formula  space group  experiment  functional  B<sub>0</sub> [GPa]
YAg<sub>3</sub>Co<sub>4</sub>O<sub>12</sub>  Im-3, No. 204  -  r²SCAN+U  232
ZnPd<sub>3</sub>O<sub>6</sub>  Cmmm, No. 65  -  r2SCAN  202
tetragonal YOF  P4/nmm  -  r2SCAN  136
YLuZr6Cu4  I4mm  -  MACE-MPA-0 (machine-learned potential)  85
Hf2ZnB2  Cmmm  -  r2SCAN  172
Gd₃ZnAlS₇  P6₃, hexagonal  -  r2SCAN  57
CsW<sub>3</sub>Cl<sub>9</sub>  P-3, No. 147  -  r²SCAN+U+rVV10  17
Ti<sub>6</sub>IrTe<sub>2</sub>  P-62m, No. 189  -  r2SCAN  134
Pd<sub>6</sub>PtBi<sub>2</sub>  C2/m, No. 12  -  r2SCAN  148
Re<sub>2</sub>Si  C2/m, No. 12  -  r2SCAN  317
Au<sub>2</sub>GeTe<sub>3</sub>  Imm2, No. 44  -  PBEsol  57
CsCl-type EuCd  -  -  r2SCAN  34
ordered W<sub>0.125</sub>Mo<sub>0.875</sub>  I4/mmm, No. 139  -  EAM (force field)  280
NiAl<sub>2</sub>  I4/mmm, No. 139  -  r2SCAN  124
La<sub>2</sub>CrB<sub>10</sub>  Pbam, No. 55  -  r2SCAN  176
Ba<sub>2</sub>PdPt<sub>3</sub>Al<sub>4</sub>  P-4m2, No. 115  -  r2SCAN  85
C12H15NO  P21  -  r²SCAN+rVV10  12
Ce2O3  P-3m1  bulk modulus = 111 GPa (powder, high-pressure X-ray diffraction)  r²SCAN+U  126
Dy<sub>3</sub>PbC  Pm-3m, No. 221  -  r2SCAN  86
FeB  Cmcm, No. 63  FeB (Pnma): bulk modulus = 248 GPa (powder, X-ray diffraction in a diamond anvil cell to 24 GPa)  r2SCAN  256
Ti2N  P4/nmm  -  r2SCAN  202
YInS2  R3m  -  PBEsol  46
K<sub>4</sub>HgCdAsP  R3m, No. 160  -  r2SCAN  18
Cs<sub>2</sub>AuPO<sub>4</sub>  C2/m, No. 12  -  r2SCAN  21
Y<sub>2</sub>Hf<sub>2</sub>Ir<sub>3</sub>  R-3m, No. 166  -  r2SCAN  119
B1 NaI  -  bulk modulus = 15.1 GPa (NaCl structure, 298 K, adiabatic)  r²SCAN+rVV10  19
Sc<sub>2</sub>VO<sub>5</sub>  C2, No. 5  -  r²SCAN+U  183
AgSb<sub>4</sub>Te<sub>7</sub>  P-3m1, No. 164  -  r²SCAN+rVV10  33
La<sub>2</sub>RuGa<sub>2</sub>Ge<sub>4</sub>  I4/mmm, No. 139  -  r2SCAN  94
CoPtAl<sub>2</sub>  Fm-3m, No. 225  -  r2SCAN  183
YScAu<sub>4</sub>Ga<sub>2</sub>  R-3m, No. 166  -  r2SCAN  105
AgCuNiO<sub>4</sub>  P2/m, No. 10  -  r2SCAN  64